With DFT-HSE06, we obtain for CsK2AlAs2 (Ibam) a computed E$_g$ of 1.14 eV.
With r2SCAN with HSE06 band edges, we obtain for a S self-interstitial ($\mathrm{S_{i}}$) in zinc-blende beryllium sulfide (F$\bar{4}$3m) (at the defect's most favorable μ limit) a formation energy ΔE$_f$ with the Fermi level at the center of the bandgap of 4.07 eV.
Calculations on CuSe$_2$Br (P2$_1$/c) with r2SCAN+rVV10 yield an E$_{form}$ of -0.24 eV per atom.
Calculations on a neutral Hg vacancy ($\mathrm{V_{Hg}}$) in SnHgYb (P6$_3$mc) (Hg-rich limit) with DFT-r2SCAN yield a defect formation energy (no ionic relaxation) of 0.91 eV and a Δμ$_{tot}$ of 0.0 μB.
With DFT-HSE06, we obtain for a Sc dopant on a Hf site ($\mathrm{Sc_{Hf}}$) in Hf$_2$Na$_5$F$_{13}$ (C2/m) (remark: further charges may be stable) a (0/1-) defect level above the top of the valence band of 1.89 eV and a (0/1-) defect level below the bottom of the conduction band of 7.13 eV.
As measured, Cu2S (chalcocite, P21/c) has a band gap of 1.2 eV (direct). Calculations on Cu2S (P6322) with DFT-r2SCAN yield a computed E$_g$ of 0.00 eV.
With DFT-HSE06, we obtain for the Ca–S complex ($\mathrm{Ca_{Al}}$–$\mathrm{S_{N}}$) in AlN (aluminum nitride) (remark: at or just beyond a band edge in HSE06) a (0/1-) defect level above the top of the valence band of 5.62 eV and a (0/1-) defect level below the bottom of the conduction band of -0.02 eV.
With DFT-r2SCAN, we obtain for Cu2ZnO4 (Fd-3m) (at 600 K) a median MFP of heat-carrying phonons of 74 nm, a median group velocity v$_g$ of the heat carriers of 3.4 km/s and a median τ of heat-carrying phonons of 17 ps.
As measured, ScP (Fm-3m) has a volume of 18.74 Å³/atom (diffraction). Calculations on rock-salt scandium phosphide (Fm$\bar{3}$m) with rev-vdW-DF2 yield a mean atomic volume of 18.5 Å^3/atom.
Calculations on ScRu2Si2 (I4/mmm) with DFT-r2SCAN yield an E$_{form}$ of -0.85 eV per atom.
Calculations on the (100) surface of NbAu$_2$CuSe$_4$ (P$\bar{4}$2m) with r2SCAN+rVV10 yield a surface IP of 4.84 eV.
With DFT-r2SCAN, we obtain for α-BaZrP$_2$O$_8$ (C2/m) a B$_0$ of 61 GPa.